[SevenNet-0 (machine-learned potential)] tetragonal RuNi2AgAl4 (space group P4/mmm, tetragonal): lowest zone-center optical phonon frequency (negative if imaginary) = 58.34 cm⁻¹
[r²SCAN with HSE06 band edges] LaBiCu2O2S2 (space group P4mm), Bi vacancy, in the growth that favours it most (remark: further charges may be stable): defect formation energy with E_F halfway between the VBM and CBM = 2.39 eV
[r2SCAN meta-GGA] tetragonal Nd2Ni2Cd (space group P4/mbm, tetragonal): V/N = 21 Å3/atom; vs experiment: volume 21.33 Å³/atom (diffraction)
[r²SCAN+rVV10 shifted to the HSE06 gap] monoclinic Na2CeBiSe4 (space group P2/m, monoclinic): direct absorption edge (α = 10 μm⁻¹) = 4.36 eV, direct contribution to the absorption coefficient at 589 nm = 0.00 per μm
[r2SCAN meta-GGA] ZrTiO4 (space group P2/c): r2SCAN band gap without spin-orbit coupling = 3.49 eV; vs experiment: ZrTiO4 (alloy, Pbcn): band gap 3.65 eV (diffuse reflectance at room temperature)
[PBEsol+DMFT] Nb3Ir (space group Pm-3n), -1% uniaxial strain along [111]: maximum dynamically screened moment of a d shell in the paramagnetic state = 0.022 μB, maximum instantaneous local moment of a d shell = 1.718 μB, quasiparticle mass enhancement = 1.087
[r²SCAN shifted to the HSE06 gap] tetragonal RbIF8 (space group P4/nmm, tetragonal): real part of the refractive index at 589 nm with the electric field perpendicular to c = 1.54, refractive index n in the crystallographic c direction at λ = 589 nm = 1.50
[r2SCAN meta-GGA] tetragonal Sc5Mg2Pd2In (space group P4/mbm, tetragonal): magnitude of the Pd quadrupole coupling constant = 149 MHz, highest Pd NQR frequency = 44.7 MHz, electric field gradient V_zz at In = 8.05 ×10²¹ V/m², asymmetry parameter η of the In EFG tensor = 0.00, magnitude of the In quadrupole coupling constant = 150 MHz, highest In NQR frequency = 25.0 MHz
[r²SCAN+rVV10] orthorhombic Zr3PtC (space group Pnma, orthorhombic): net magnetic moment μ = 0.0 μB/atom
[HSE06 + spin-orbit coupling] InAs0.1875P0.75Sb0.0625/Zn0.75Cd0.25S0.4375Te0.5625 on InP(110): VBO (InAs0.1875P0.75Sb0.0625 relative to Zn0.75Cd0.25S0.4375Te0.5625) = 0.300 eV, theoretical bandgap of InAs0.1875P0.75Sb0.0625 = 0.943 eV, theoretical bandgap of Zn0.75Cd0.25S0.4375Te0.5625 = 1.754 eV
[r2SCAN meta-GGA] rhombohedral CoPd2Ag (space group R-3m, rhombohedral): μ_0M_s = 0.50 T, degree of spin polarisation at the Fermi energy = -66 %
[r2SCAN meta-GGA] orthorhombic ZnInON (space group Pca2_1, orthorhombic): bulk-to-shear modulus ratio = 2.91, v_l = 5.60 km/s, S-wave velocity V_S = 2.72 km/s, average sound velocity = 3.06 km/s, Debye temperature = 381 K, minimum lattice thermal conductivity = 1.1 W m⁻¹ K⁻¹
[r2SCAN meta-GGA] tetragonal Rh4Ir4Pt5 (space group I4/m, tetragonal): V/N = 14 Å3/atom
[HSE06 + spin-orbit coupling] trigonal YGaI (space group P-3m1, trigonal), mobile electrons: thermopower S with 1e+18 carriers/cm³ at 900 K = -86 μV/K, thermopower S with 1e+19 carriers/cm³ at 900 K = -86 μV/K, thermopower S with 1e+20 carriers/cm³ at 900 K = -89 μV/K, thermopower S with 1e+21 carriers/cm³ at 900 K = -69 μV/K
[r2SCAN meta-GGA] Hf4CuSi4 (space group C2/m), (001) surface, ending in HfSi over HfSi and Cu: Δz of surface Hf (positive away from the slab center) = -0.11 Å, Δz of surface Si (positive away from the slab center) = 0.10 Å
[r2SCAN meta-GGA] monoclinic La2Ru2In (space group C2/c, monoclinic): shear modulus = 30.1 GPa, Young modulus = 79.5 GPa, Poisson's ratio = 0.32, density = 8.27 g/cm3, inverse volume compressibility = 66.4 GPa, universal anisotropy factor A_U = 0.68